Tables give the first ionisation energy of V as 651 kJ/mol.

The element Cr has a first ionisation energy of 653 kJ/mol.